{"compound": "monoclinic S2Se2Te3Zn7", "space_group": "C2/m, no. 12", "system": "same cell size and shape as Sn7S2Se2Te3", "method": "MACE-MPA-0 (machine-learned potential)", "remark": "without LO-TO splitting", "highest zone-center phonon frequency [cm⁻¹]": 334}
{"compound": "rhombohedral HgMn3O7", "space_group": "R-3, no. 148", "method": "r2SCAN+U", "electron mass (in the ab plane) [m_e]": 2.1, "electron mass (along c) [m_e]": 1.5}
{"compound": "orthorhombic CFN2Nd", "space_group": "Cmcm, no. 63", "method": "MS1", "hole mass (harmonic mean over directions) [m_e]": 0.799, "largest spin moment on one atom [μB]": 2.579}
{"compound": "tetragonal MgRu2Sn", "space_group": "P4/mmm, no. 123", "method": "r²SCAN", "colour CIELAB (L*)": 70, "colour CIELAB (a*)": -6, "colour CIELAB (b*)": -10, "colour CIELAB (C*)": 11}
{"compound": "LaNiZnGa2", "space_group": "Imm2", "method": "r²SCAN", "electrons per atom (filled shells, La 5d)": 2.3, "band centre from the Fermi level (filled shells, La 5d) [eV]": -2.33, "electrons per atom (filled shells, La 4f)": 0.2, "band centre from the Fermi level (filled shells, La 4f) [eV]": -1.54, "electrons per atom (filled shells, Ni 3d)": 8.9, "band centre from the Fermi level (filled shells, Ni 3d) [eV]": -1.64}
{"compound": "NbV2W", "space_group": "Fm-3m", "method": "r²SCAN", "shear modulus [GPa]": 32.1, "Young's modulus [GPa]": 91.8, "Poisson ratio": 0.43, "density [g/cm³]": 10.5, "hydrostatic bulk modulus [GPa]": 218, "universal anisotropy index": 3.2}
{"compound": "orthorhombic AlPdZr", "space_group": "Cmcm, no. 63", "method": "r²SCAN", "interband ε2 (3 eV)": 13, "interband ε2 (5 eV)": 10}
{"compound": "Pb3SnI2Br6", "space_group": "C2/m", "system": "119Sn Mössbauer spectrum", "method": "r2SCAN+rVV10", "isomer shift against CaSnO3 or SnO2 (Sn) [mm/s]": 4.23, "quadrupole splitting (Sn) [mm/s]": 0.22, "field gradient Vzz (Sn) [×10²¹ V/m²]": -2.56, "field gradient's asymmetry (Sn)": 0.49}
{"compound": "orthorhombic Ag3Al2InSe6", "space_group": "I2_12_12_1, no. 24", "method": "SG4", "remark": "doubtful: it includes the strain energy of another functional's geometry", "energy relative to the I-4 order [meV/atom]": 0.688}
{"compound": "tetragonal Ag2GaInS4", "space_group": "I-4, no. 82", "system": "vacant S site", "method": "DD-RSH-CAM", "transition level above valence band (+2/0) [eV]": 1.08, "transition level below conduction band (+2/0) [eV]": 1.27, "transition level above valence band (0/-1) [eV]": 2.24, "transition level below conduction band (0/-1) [eV]": 0.11}
{"compound": "Rb3OI", "space_group": "P63/mmc", "method": "HSE06", "electronic permittivity": 2.89, "refractive index": 1.70, "birefringence": 0.007, "reflectance below the gap": 0.067, "electronic polarisability [Å³ per formula unit]": 15.8}
{"compound": "non-crystalline lanthanum-oxygen (40 at.% La and 60 at.% O)", "system": "Li in an interstitial position", "method": "HSE06", "remark": "this method missed its lab check; a learned potential made the glass; only 3 of 6 sites gave a value", "standard deviation over sites of the vertical level above valence band (charge 0 to +1) [eV]": 0.35}
{"compound": "zincblende AsGa", "space_group": "F-43m, no. 216", "system": "S on the As site neighboring a Ga-on-As antisite", "method": "HSE06", "binding energy (positive if they attract) (Ga_As(0) + S_As(+1) → Ga_As–S_As(+1)) [eV]": 0.16, "binding energy (positive if they attract) (Ga_As(-1) + S_As(+1) → Ga_As–S_As(0)) [eV]": 0.38, "binding energy (positive if they attract) (Ga_As(-2) + S_As(+1) → Ga_As–S_As(-1)) [eV]": 0.61}
{"compound": "tetragonal Ir3Mg2PtSi4", "space_group": "P-4m2, no. 115", "method": "r²SCAN", "absorption of a small sphere in water (400 to 700 nm) [μm²/μm³]": 17, "absorption of a small sphere in water (700 to 1350 nm) [μm²/μm³]": 5.3}
{"compound": "hexagonal HgPbSr", "space_group": "P6_3mc, no. 186", "method": "r2SCAN-L", "remark": "doubtful", "density of states within about 0.2 eV of the Fermi level [states/eV per atom]": 0.249}
{"compound": "monoclinic F3OV", "space_group": "P2_1/c, no. 14", "method": "r2SCAN+rVV10", "formation energy [eV per atom]": -2.89}
{"compound": "rhombohedral AlB3Ba3O9", "space_group": "R-3, no. 148", "system": "vacant Ba site", "method": "DD-RSH-CAM", "transition level above valence band (-1/-2) [eV]": 2.69, "transition level below conduction band (-1/-2) [eV]": 5.57}
{"compound": "Cs2LiCdF6", "space_group": "I4/mmm", "method": "SevenNet-0 (machine-learned potential)", "lowest optical phonon at the zone centre (negative if imaginary) [cm⁻¹]": -32.14}
{"compound": "orthorhombic AsNb12Sn3", "space_group": "Pmmm, no. 47", "method": "r²SCAN", "field gradient Vzz (As) [×10²¹ V/m²]": -1.94, "field gradient's asymmetry (As)": 0.04, "quadrupole coupling size (As) [MHz]": 14.6, "highest NQR line (As) [MHz]": 7.31}
{"compound": "CaLa2Co2", "space_group": "P2/m", "method": "MACE-MPA-0 (machine-learned potential)", "remark": "doubtful: it relaxed to a cell whose proportions differ from the given one's by over 8%", "highest zone-centre vibration of the computed cell [cm⁻¹]": 192.3}
{"compound": "monoclinic Ag2Cr3S8Ta", "space_group": "P2/m, no. 10", "method": "HSE06", "calculated band gap [eV]": 1.38}
{"compound": "trigonal NbNpO6Tl", "space_group": "P-31c, no. 163", "method": "r2SCAN shifted to the HSE06 gap", "refractive index at 589 nm (across c)": 2.32, "refractive index at 589 nm (along c)": 2.08}
{"compound": "monoclinic Na2O13W4", "space_group": "C2/m, no. 12", "method": "r²SCAN", "electrons per atom (filled shells, W 5d)": 3.0, "band centre from the valence band top (filled shells, W 5d) [eV]": -4.46, "electrons per atom (filled shells, O 2p)": 4.8, "band centre from the valence band top (filled shells, O 2p) [eV]": -2.75}
{"compound": "rhombohedral Cl6CsRe", "space_group": "R-3, no. 148", "method": "r2SCAN+rVV10", "states at the Fermi level [per eV per atom]": 0.48}
{"compound": "La5Sb2", "space_group": "C2/c", "method": "r2SCAN+rVV10", "net magnetic moment [μB per atom]": 0.00}
{"compound": "CuAl2-type BFe2", "system": "under 16 GPa pressure", "method": "HSE03", "density of states within about 0.2 eV of the Fermi level [states/eV per atom]": 0.259, "spin polarisation near the Fermi level [%]": -15.45, "largest spin moment on one atom [μB]": 2.733, "measured": "BFe2 (tetragonal CuAl2-type, I4/mcm) at ambient pressure: ordered moment 1.9 μB (for Fe)"}
{"compound": "orthorhombic KLiO4Pu2", "space_group": "Cmcm, no. 63", "method": "r²SCAN", "electron density of states mass [m_e]": 2.1, "effective density of conduction states at 300 K [per cm³]": 7.7e+19, "distance to the next conduction band of its spin [eV]": 0.05, "hole mass [m_e]": 16, "hole density of states mass [m_e]": 21, "effective density of valence states at 300 K [per cm³]": 2.4e+21}
{"compound": "tetragonal Cr2Pt9V", "space_group": "P4/mmm, no. 123", "method": "r²SCAN", "magnetisation [T]": 0.47, "spin polarisation at Fermi level [%]": 53}
{"compound": "monoclinic Co2HMnO6", "space_group": "Cm, no. 8", "method": "r2SCAN+rVV10", "bulk modulus [GPa]": 189}
{"compound": "rhombohedral Pr2Rh3Si", "space_group": "R-3m, no. 166", "method": "r²SCAN", "states at the Fermi level per eV per atom of its element (Pr 5d)": 0.45, "states at the Fermi level per eV per atom of its element (Rh 4d)": 0.38, "states at the Fermi level per eV per atom of its element (Si 3p)": 0.39}
{"compound": "baddeleyite-type HfO2", "system": "Mg on the Hf site neighboring Ba on the Hf site", "method": "PBE0", "remark": "the host may rearrange around Ba_Hf–Mg_Hf(0); the host may rearrange around Ba_Hf(0)", "binding energy (positive if they attract) (Ba_Hf(0) + Mg_Hf(0) → Ba_Hf–Mg_Hf(0)) [eV]": 1.67}
{"compound": "cubic Ba4ClO18Os6", "space_group": "I23, no. 197", "method": "HSE06", "calculated band gap [eV]": 0.00}